Computed values

Task: estimate the rVV10 result for orthorhombic Bi₂Ca (space group Cmcm).
Answer: volume 31.9 Å³/atom
When it is measured, the volume is 30.82 Å³/atom (diffraction).

Task: estimate the r2SCAN result for tetragonal CuAg₄Si (space group P4/mmm).
Answer: volume 18.0 Å³/atom

Q: What does r2SCAN give for monoclinic calcium pyroniobate (Ca₂Nb₂O₇) (space group C2/m) (+1% biaxial strain in the (001) plane)?
A: The volume is 16.2 Å³/atom.
When unstrained Ca2Nb2O7 (Pna21) is measured, the volume is 12.73 Å³/atom (293 K, diffraction).

Q: What does r2SCAN-L give for LaY2NC2 (space group P-3m1)?
A: The volume is 17.0 Å³/atom.

Task: estimate the r2SCAN result for B20 TcSi.
Answer: volume 13.4 Å³/atom

Task: estimate the r2SCAN result for tetragonal NiCs₂Br₅ (space group I4mm).
Answer: volume 37.9 Å³/atom

Q: What does PET-OMAD-S (machine-learned potential) give for tetragonal hafnium germanate (HfGeO₄) (space group I4₁/a)?
A: The volume is 10.2 Å³/atom.
As measured, it has a volume of 10.34 Å³/atom (diffraction).

Task: estimate the r2SCAN+rVV10 result for Na3Pu3SnSe8 (space group R-3m).
Answer: volume 27.4 Å³/atom

Q: What does HSE06 give for orthorhombic ZnBa (space group Cmcm)?
A: The volume is 36.7 Å³/atom.

Q: What does r2SCAN give for LiAg2InCl6 (space group R3)?
A: The volume is 22.6 Å³/atom.

Task: estimate the HSE06 result for monoclinic AcSr₂NaTeSe₃ (space group Pm).
Answer: volume 32.1 Å³/atom

Task: estimate the r2SCAN+rVV10 result for parkerite-type Bi₂Rh₃S₂.
Answer: volume 19.6 Å³/atom